Computed values

crystal, space group, functional, remark, result, observed
Ru4SrKAs4, P4/mmm, r2SCAN, -, magnetic moment 0.00 μB/atom, -
Al4PSb3, R3m, LAK, doubtful: it includes the strain energy of another functional's geometry, formation energy -0.29 eV/atom, -
V2Ni2BaO8, R-3, r2SCAN+rVV10, -, volume 12.3 Å³/atom, volume 12.55 Å³/atom (diffraction)
Rb2CuCoF6, Cmmm, PBEsol+DMFT at 600 K, -, "magnetic ions' share of the states at the poorer edge of the gap by DMFT, taken as 0 if there is no gap or a wide band sets it 47 %; mean lasting moment of the Co atoms by DMFT 2.9 μB", -